- Pb1 S2 (space group P6_3mc): r2SCAN+rVV10 lattice constant a 3.824 Å, lattice constant c 11.49 Å, density 6.191 g/cm³, mean distance to the nearest neighbour 2.687 Å
- Np1 O6 Tl1 V1 (space group C2): r2SCAN+U electrons per atom (filled shells, Np 5f) 3.7, band centre from the valence band top (filled shells, Np 5f) -1.50 eV, electrons per atom (filled shells, V 3d) 2.9, band centre from the valence band top (filled shells, V 3d) -3.32 eV, electrons per atom (filled shells, O 2p) 4.6, band centre from the valence band top (filled shells, O 2p) -2.47 eV
- orthorhombic GeS (space group Pnma), lattice parameters and atomic positions from r2SCAN+rVV10: HLE17 theoretical least direct gap 1.81 eV [observed: smallest direct gap 1.7 eV (single crystal, 20 K, photoreflectance)]
- O1 Pt3 S2 Se1 Te2 (space group Cm): optB86b-vdW theoretical band gap 0.00 eV
- Ba1 Ca1 Si1 (space group Pnma), at a temperature of 300 K: DFT-r2SCAN lattice thermal conductivity within one 100 nm grain (a) 1.1 W/(m K), lattice thermal conductivity within one 100 nm grain (b) 1.6 W/(m K), lattice thermal conductivity within one 100 nm grain (c) 1.4 W/(m K)
- Ba2 H1 N1 (space group R-3m), Ba vacancy: r2SCAN with HSE06 band edges emission width at 300 K (electron capture at charge +4) 0.48 eV
- Tutton salt Cs2Mn(SO4)2·6H2O, (10-2) surface plane, top layer H, then H and H, from the bulk band edges: r2SCAN+U surface ionization energy 5.11 eV
- Pt1 Se6 Sn1 V1 (space group P3m1): DFT (LDA) (remark: doubtful: it includes the strain energy of another functional's geometry) formation energy -0.41 eV per atom
- HfVAl (space group Imma): DFT-r2SCAN mean spins within spheres (V) 1.73 μB
- hexagonal PdTe, (0001)-plane biaxial strain: +1%: N12 lowest optical phonon at the zone centre (negative if imaginary) 69.76 cm⁻¹
- Co1 La1 O5 Sr2 (space group Pna2_1): r2SCAN+U density 5.57 g/cm³, energy above competing phases 32 meV/atom
- Rb3As2Br9 (space group P-3m1): r2SCAN+rVV10 shifted to the HSE06 gap refractive index at long wavelengths 2.25, electronic permittivity 5.08, refractive index at 589 nm 2.52, birefringence at long wavelengths 0.016, birefringence at 589 nm 0.043, onset of direct absorption at 1 per μm 2.50 eV
- Cu3 In1 La3 (space group Cmcm): DFT-r2SCAN volume 24.1 Å³ per atom
- KMgAuTe2 (space group Cmme): r2SCAN+rVV10 shifted to the HSE06 gap theoretical onset above band gap 0.31 eV, onset of direct absorption at 10 per μm 3.37 eV, direct absorption at 589 nm 0.00 per μm, efficiency of an ideal solar cell 0.5 μm thick by direct absorption 4.7 %
- Ir1 O9 V3 (space group C2/c): r2SCAN+U distance to the next valence band 0.07 eV
- Cs2CdGeS4 (space group Fddd): r2SCAN+rVV10 energy above hull 43 meV/atom, cohesive energy 3.43 eV/atom, density 3.78 g/cm³
- Bi3 O7 Ta1 (space group P-1), O vacancy, site multiplicity 2, Wyckoff letter i, coordinates 0.47, 0.38, 0.69: DFT-HSE06 (remark: further charges may be stable) transition level above valence band (+2/0) 2.28 eV, transition level below conduction band (+2/0) 1.45 eV, transition level above valence band (0/-2) 2.81 eV, transition level below conduction band (0/-2) 0.92 eV
- Co1 Cr3 Rh4 (space group I4/mmm): DFT-r2SCAN elastic constant (C11) 294 GPa, elastic constant (C12) 134 GPa, elastic constant (C13) 149 GPa, elastic constant (C33) 299 GPa, elastic constant (C44) 158 GPa, elastic constant (C66) 159 GPa
- TaNbCrMn (space group P4mm): DFT-r2SCAN elastic constant (C11) 413 GPa, elastic constant (C12) 128 GPa, elastic constant (C13) 123 GPa, elastic constant (C33) 384 GPa, elastic constant (C44) 76.2 GPa, elastic constant (C66) 75.6 GPa
- Ba3 Br3 N1 (space group C2/m): r2SCAN+rVV10 (remark: has imaginary modes; without LO-TO splitting) highest zone-center phonon frequency 455 cm⁻¹
- Cu(110) [Fm-3m] on GeO2(10-11) [P3_121]: r2SCAN+rVV10 (remark: this method failed a lab check: work of separation) work of separation 1.64 J/m²
- Al7 Ga1 N4 P4 (space group R3m): PET-OMAD-S (machine-learned potential) formation energy -0.66 eV per atom
- BaPdAuGa (space group R3m): DFT-r2SCAN bulk modulus 60 GPa
- BaCa4Bi2O2 (space group Pmm2): DFT-HSE06 theoretical band gap 0.93 eV
- NiAl(110) [Pm-3m] on BaTiO3(110) [P4mm]: r2SCAN+rVV10 shortest distance across 1.80 Å, interface dipole 1.19 eV
- SrSbO2Te (space group Cmcm): DFT-r2SCAN electron mass (along a) 0.19 m_e, electron mass (along c) 0.31 m_e, electron mass (along b) 6.9 m_e
- Cu1 Ni1 Pt1 (space group P4/nmm): r2SCAN+SOC orbital moments (spins along c, Ni) 0.041 μB
- galena (PbS) (space group Fm-3m), carriers: both: DFT-HSE06 least vertical distance from the electrons' band to the next, near its edge, in HSE06 1.7 eV, least vertical distance from the electrons' band to the next, near its edge, in HSE06, up to 5 eV 1.70 eV, hole mass in HSE06, in the lightest direction 0.10 mₑ, hole mass in HSE06, in the heaviest direction 0.10 mₑ, density-of-states mass of the holes in HSE06 0.23 mₑ, assured density-of-states mass of the holes in HSE06 0.23 mₑ
- B1 Li1 Si2 (space group P4_2/nmc): HSE06+SOC undoped Seebeck coefficient (c, 900 K) 729 μV/K
- I5 Li3 Tl2 (space group C2/m): r2SCAN+rVV10 mean electron effective mass 0.58 electron masses
- ilmenite-type CuVO3 (space group R-3): r2SCAN+SOC (remark: The undoped crystal's own electrons and holes change the coefficient by 10 μV/K or more up to 10¹⁹ per cm³ at 600 K and up to 10²⁰ at 900 K, and the second set's often at heavier doping and lower temperature too. Those values, of which some even have their sign reversed, hang on the gap, and on giving electrons and holes the same relaxation time. r2SCAN usually makes a gap too narrow. HSE06 gives these bands a gap of 1.43 eV) undoped Seebeck coefficient (a, 600 K) -220 μV/K, undoped Seebeck coefficient (a, 900 K) -142 μV/K, undoped Seebeck coefficient (c, 600 K) 64 μV/K, undoped Seebeck coefficient (c, 900 K) 23 μV/K
- ordered In0.5Ga0.5As (space group I-42m), Pb incorporated on the Ga sublattice (site 2 of 2), 25% Pb doping: DFT (LDA) theoretical gap between filled and empty levels 0.000 eV